cubic TiAl3, pH: 7
functional: a Pourbaix diagram (r2SCAN, with tabulated energies of ions and oxides)
thermodynamic driving force for aqueous decomposition at pH 7 and a potential of 1.23 V: 8.07 eV atom⁻¹
mole fraction of constituent elements other than O and H leached or evolved as gas at 1.23 V, pH 7: 0.00 %
volume ratio of oxygen-containing solid products to the parent phase at pH 7 and 1.23 V: 2.8

La2RhIr3Sb4 in #115
functional: DFT-r2SCAN
electron occupation of the 5d subshell per iridium atom: 8.2
occupied Ir 5d band centre relative to E_F: -3.02 eV
electron occupation of the 5s subshell per antimony atom: 1.5
occupied Sb 5s band centre relative to E_F: -10.44 eV
electron occupation of the 5p subshell per antimony atom: 3.3
occupied Sb 5p band centre relative to E_F: -4.22 eV

Sr4GeBr4 in #12
functional: AFQMC on cohesion (with the RPA's size correction)
atomisation energy per atom calculated with AFQMC: 3.641 eV atom⁻¹
ratio of the correlation contribution to the total cohesive energy: 28 %

CsHoCoSe3 in #63, absolute temperature 300 K
functional: r2SCAN+rVV10
median mean free path of heat-carrying phonons: 16 nm
κ-weighted median phonon speed: 1.5 km/s
median phonon scattering time for heat-carrying modes: 11 ps

NaAgCdSe2 in #156
functional: DFT-PBEsol
C44: 8.99 GPa
Poisson's ratio (Hill): 0.329
polycrystalline longitudinal sound velocity: 2.998 km/s
speed of sound (shear waves, polycrystal): 1.515 km/s
Θ_D (elastic): 176.6 K

Ba2CoReO6 in #225
functional: DFT-r2SCAN
magnetic moment: 0.00 μ_B/atom

ScAl4Sb2P3 in #1
functional: HISS
calculated bandgap energy: 2.08 eV

CuAlTeS in #24
functional: DFT-r2SCAN
maximum polar-mode LO frequency ω_LO: 420 cm-1

Ca2PdH4 in #139
functional: DFT-r2SCAN
volume per atom: 12.4 Å³ per atom

RbAlF4 in P4/mmm
functional: DFT-HSE06
calculated E_g^dir: 9.83 eV
calculated band-gap energy (incl. SOC): 9.41 eV

Sr2CdO3 in I4/mmm
functional: AM05
lowest Γ-point phonon frequency excluding acoustic modes (imaginary reported as negative): 18.26 cm-1

Rb3Zn2CoF9 in #164
functional: r2SCAN+U
energy above the convex hull: 1 meV per atom
crystal density: 4.91 g cm⁻³

FeNbF6 in #2
functional: r2SCAN+U
constant-volume specific heat (Cv, 298 K): 0.647 J/g·K

PbBiFeTiO6 in #44
functional: r2SCAN+U
electric field gradient (EFG) V_zz at lead nuclei: 6.63 ×10²¹ V/m²
asymmetry parameter η of the Pb EFG tensor: 0.22
electric field gradient (EFG) V_zz at bismuth nuclei: -28.7 ×10²¹ V/m²
asymmetry parameter η of the Bi EFG tensor: 0.13
magnitude of the Bi quadrupole coupling constant: 293 MHz
highest ν_NQR(Bi): 48.7 MHz

FrK2TaO4 in #121
functional: PET-MAD-S 1.6 (machine-learned potential)
G_H: 9.86 GPa
Hill-averaged Young's modulus: 27.15 GPa
C11: 71.88 GPa
C12: 23.57 GPa
C13: 28.16 GPa
C33: 39.57 GPa

La2As4O9 in #2
functional: r2SCAN shifted to the HSE06 gap
589 nm refractive index for polarization 20° off the c-axis: 1.93
refractive index at 589 nm nearly normal to the bc plane: 1.97
refractive index for 589 nm light polarised at an angle of 16° to the b-axis: 2.00